chalcopyrite BeSiAs2 (I-42d)
functional: hybrid DFT (HSE06)
calculated band gap Eg: 1.66 eV

orthorhombic V₂NbSi (Ama2, #40), under biaxial strain of +0.5% in the (100) plane
functional: DFT (PBEsol)
density of states within about 0.2 eV of the Fermi energy: 1.410 states/eV per atom
strain energy: 1.126 meV/atom
mean biaxial stress (tension positive): 1.744 GPa

tetragonal NiCu₂SbS₄ (I4̄2m, #121)
functional: DFT (r2SCAN)
Fermi-level density of states: 0.30 per eV per atom

defect pyrochlore thallium niobate
functional: hybrid DFT (HSE06)
remark: without LO-TO splitting
maximum zone-center phonon frequency (no LO-TO splitting): 849 cm^-1

TlSe-type InKS₂
functional: DFT (r2SCAN)
remark: without LO-TO splitting
maximum zone-center phonon frequency (no LO-TO splitting): 341 cm^-1

trigonal AlSiPS (P3m1, #156)
functional: hybrid DFT (HSE06)
calculated smallest direct gap: 2.75 eV
calculated band gap with SOC: 1.70 eV

rhombohedral HfLa₂MgO₆ (R3̄, #148), in the MgLa₂GeO₆ lattice
functional: DFT (PBEsol)
lowest ω_opt(Γ) (< 0 if imaginary): -75.20 cm^-1
average high-frequency dielectric constant: 4.863
polarization-averaged long-wavelength refractive index: 2.205
refractive index difference ne − no: -0.095

hexagonal Zr₂N₂S (P6₃/mmc, #194)
functional: hybrid DFT (HSE06)
calculated band gap Eg: 1.42 eV
measured: Zr2N2S (P63/mmc): optical gap = 2.9 eV (film, nanostructure, 99 nm, ellipsometry)

tetragonal RhTbSi₃ (I4mm, #107)
functional: DFT (r2SCAN)
principal EFG component Vzz at the Rh site: -3.38 ×10²¹ V/m²
EFG asymmetry (Rh): 0.00

TiSn4O10 (P-1), (012) surface, ending in 5 O over 5 Sn, from the bulk band edges
functional: hybrid DFT (HSE06)
CBM depth below vacuum: 5.55 eV

rhombohedral AlCuNiLa (R3m, #160)
functional: DFT (r2SCAN)
modulus of elasticity in shear: 33.6 GPa
modulus of elasticity in tension: 88.8 GPa
Poisson ratio: 0.32
crystal density: 6.23 g/cm3
bulk modulus: 81.4 GPa
A^U: 1.1

Ni3TeO6 (R3), at 600 K
functional: r2SCAN+U
κ_lat: 5.9 W/m-K
monoisotopic lattice thermal conductivity: 5.9 W/m-K
κ_lat (grain size 100 nm): 4.2 W/m-K
phononic thermal diffusivity: 1.6 mm²/s
volumetric heat capacity at constant volume: 3.67 MJ/(m³ K)
heat-capacity-weighted anharmonic linewidth (% of frequency): 2.8

La2ScTaO7 (Imma)
functional: DFT (r2SCAN)
root-mean-square displacement of lanthanum atoms along a at 298 K: 0.086 Å
root-mean-square displacement of lanthanum atoms along b at 298 K: 0.083 Å
u_rms of La along c at 298 K: 0.087 Å
root-mean-square displacement of scandium atoms along a at 298 K: 0.067 Å
root-mean-square displacement of scandium atoms along b at 298 K: 0.067 Å
u_rms of Sc along c at 298 K: 0.066 Å

tetragonal ZnCd₂Hg₂Se₅ (001) (I4̄m2, #119), half a layer of Hg termination above Se and Cd, from the bulk band edges
functional: r2SCAN+rVV10
CBM depth below vacuum: 5.13 eV

NaSn(HPO4)F (Pnma)
functional: r2SCAN+rVV10
remark: has imaginary modes
min. phonon freq. (imag. as negative): -30 cm^-1
maximum phonon frequency: 3445 cm^-1

cuspidine-type Ga₂Gd₄O₉
functional: DFT (r2SCAN)
spacing between the uppermost valence band and the next one of like spin: 0.01 eV

Au(111)/Tl₂PtCl₆(111)
functional: r2SCAN+rVV10
shortest nearest-neighbour distance across the interface: 2.71 Å
interface dipole: -0.101 eV

tetragonal PdNi₃Y₂As₄ (P4̄m2, #115)
functional: DFT (r2SCAN)
Fermi-level density of states: 0.36 per eV per atom

SiF4 (I-43m), at 2 GPa
functional: HSE06+BSE
binding energy Eb of the lowest-energy direct exciton: 3.407 eV
energy of the lowest optically active exciton: 8.592 eV
refractive index at 589 nm including excitonic effects: 1.389

Fd-3m LaMg2(110) on Pm-3m RbHgF3(110)
functional: r2SCAN+rVV10
shortest nearest-neighbour distance across the interface: 1.83 Å
interface dipole: -1.48 eV

orthorhombic Au₄K₃ (021) (Cmcm, #63)
functional: DFT (r2SCAN)
specific surface energy: 0.32 J/m²

monoclinic Y₅Te₅Se₂ (C2/m, #12)
functional: r2SCAN+rVV10
CIELAB lightness: 59
a* coordinate in CIELAB color space: 0.00
b* value: -11
colour coordinate C* (CIELAB): 11

orthorhombic Zr₂LiN₃ (Immm, #71)
functional: DFT (r2SCAN)
principal EFG component Vzz at the Li site: -0.185 ×10²¹ V/m²
EFG asymmetry (Li): 0.31
abs(CQ) for Li: 0.179 MHz
highest NQR transition frequency for Li: 0.091 MHz
principal EFG component Vzz at the Zr site: -1.60 ×10²¹ V/m²
EFG asymmetry (Zr): 0.50

Sc6Ni16Ge7 (Fm-3m)
functional: DFT (r2SCAN)
principal EFG component Vzz at the Sc site: 2.05 ×10²¹ V/m²
EFG asymmetry (Sc): 0.00
abs(CQ) for Sc: 10.9 MHz
highest NQR transition frequency for Sc: 2.33 MHz

monoclinic AlMnLi₄O₆ (C2, #5)
functional: r2SCAN+U
principal EFG component Vzz at the Mn site: 0.83 ×10²¹ V/m²
EFG asymmetry (Mn): 0.08
abs(CQ) for Mn: 6.59 MHz
highest NQR transition frequency for Mn: 1.98 MHz
principal EFG component Vzz at the Al site: 0.25 ×10²¹ V/m²
EFG asymmetry (Al): 0.52

monoclinic NbNaS₆ (Cc, #9)
functional: GW (G0W0@r2SCAN)
calculated band gap Eg: 2.82 eV

orthorhombic BeYRbTe₃ (Cmcm, #63)
functional: r2SCAN+rVV10
mean atoms-in-molecules (AIM) basin volume for Rb: 29.1 Å^3
mean atoms-in-molecules (AIM) basin volume for Y: 15.9 Å^3
mean atoms-in-molecules (AIM) basin volume for Be: 3.6 Å^3
mean atoms-in-molecules (AIM) basin volume for Te: 49.5 Å^3

olivine-type CaYGaO4 (Pnma)
functional: DFT (r2SCAN)
mean atoms-in-molecules (AIM) basin volume for Ca: 11.7 Å^3
mean atoms-in-molecules (AIM) basin volume for Y: 13.0 Å^3
mean atoms-in-molecules (AIM) basin volume for Ga: 9.2 Å^3
mean atoms-in-molecules (AIM) basin volume for O: 16.1 Å^3

tetragonal Cu₂SrBaS₂F₂ (P4mm, #99)
functional: DFT (r2SCAN)
atomic volume: 17.9 Å^3/atom

2D heterostructure ZrSeS/GaSe
functional: r2SCAN+rVV10 with HSE06 band edges
remark: this method failed a lab check: barrier for holes
hole barrier from GaSe into ZrSeS: -0.130 eV

HfAsTe (Immm)
functional: Boltzmann equation in r2SCAN+rVV10
remark: without scattering by electrons; metallic, and in good metals electrons carry most of the heat; the lattice part leaves out scattering by electrons, so may be too high
max-to-min anisotropy ratio of the phonon thermal conductivity at room temperature from r²SCAN BTE calculations: 1.41
lowest directional κL at room temperature (r2SCAN, phonon BTE): 10.83 W/m-K
r²SCAN+rVV10 κl,avg at room temperature: 13.55 W/m-K

orthorhombic Cr₃WNb₄N₄ (Amm2, #38), uniaxial strain ∥ [100]: +0.5%
functional: DFT (r2SCAN)
atomic volume: 11.5 Å^3/atom